Calculated properties

A-Gd2O3 by r²SCAN (remark: without LO-TO splitting) => maximum zone-center phonon frequency (no LO-TO splitting) 476 1/cm; vs measured: Gd2O3 (Ia-3): highest zone-centre phonon = 569 cm⁻¹ (powder, Raman)
YZn2 in Fd-3m by GGA-PBEsol => E_form -0.36 eV/atom; vs measured: YZn2 (Imma): formation enthalpy = -0.4968 eV/atom (powder, 298 K, zinc vapour pressure by dew point)
Au4BiInSn2 in I4/mmm by r²SCAN => rigidity modulus 11.4 GPa, Young's modulus 32.7 GPa, Poisson's coefficient ν 0.43, density 11.8 g/cm³, inverse volume compressibility 79.0 GPa, A_U 83
ordered Cd0.2Hg0.8Se0.2Te0.8 in Imm2, -3% (001) biaxial strain, out-of-plane dimension fixed by r2SCANh => calculated E_gap 0.26 eV
W dopant on the interfacial Ni site of the NiSi2(110)/Si(110) contact, 0.8 × 10¹⁴ atoms per square centimeter by r²SCAN (remark: another sort of site lies lower; a nearly equal site gives another shift; an idealized interface; this method failed its lab check) => segregation energy from bulk NiSi2 0.37 eV, ΔΦ_Bn (doped − undoped) 0.05 eV
MoCrIr6 in P4/mmm by r²SCAN => average QTAIM atomic volume of Mo 11.4 Å3, average QTAIM atomic volume of Cr 8.9 Å3, average QTAIM atomic volume of Ir 15.5 Å3
Mg6MnO8Zn in P4/mmm by r2SCAN+U => electron eff. mass (ab plane) 0.36 m_e, electron m* (∥ c) 0.39 m_e
AgCuHgSnTe4 in I-4, (112) slab by r²SCAN => γ_surf 0.32 J m-2
CsFeUN3 in P21/m by HSE => calculated direct band gap 1.48 eV
CaF6VZn in P-31c by HSE => max abs(m) in V atomic spheres 2.29 μ_B
Pt4Rh2W in C2/m by r²SCAN => incompressibility 287 GPa
Rh2Ta in I41/amd by r²SCAN => density of states at the Fermi level 0.47 per eV per atom
PtO2/GaS vdW heterojunction by r2SCAN+rVV10 with HSE06 band edges (remark: this method failed a lab check: barrier for holes) => VBO (bottom layer relative to the top layer) 1.35 eV
ordered CuAlSe0.5Te1.5 in C2 by LDA => calculated E_gap 1.12 eV
Nb2VW9 in Immm by r2SCAN+SOC (remark: doubtful: the average over energy may be far from the value at the Fermi level itself, and can even change the other way) => DOS near E_F (about ±0.4 eV) 0.406 states/eV per atom
Ba2MnBr6 in P21/c by HSE => max abs(m) in Mn atomic spheres 4.53 μ_B